Terbium's first ionization energy is 5.86 eV.

Dysprosium has a first ionization energy of 5.94 eV.